Measurements on C4H6O2S2 (P-1) find a = 5.291, b = 5.784, c = 10.625 Å (single crystal, 153 K, single-crystal X-ray diffraction, on the paper's own axes). When C₄H₆O₂S₂ (P-1) is calculated with r2SCAN+D3(BJ), the lattice parameter b is 5.670 angstrom, the lattice parameter c is 10.52 angstrom, the ρ_calc is 1.704 g/cm^3 and the average nearest-neighbor distance is 1.204 angstrom.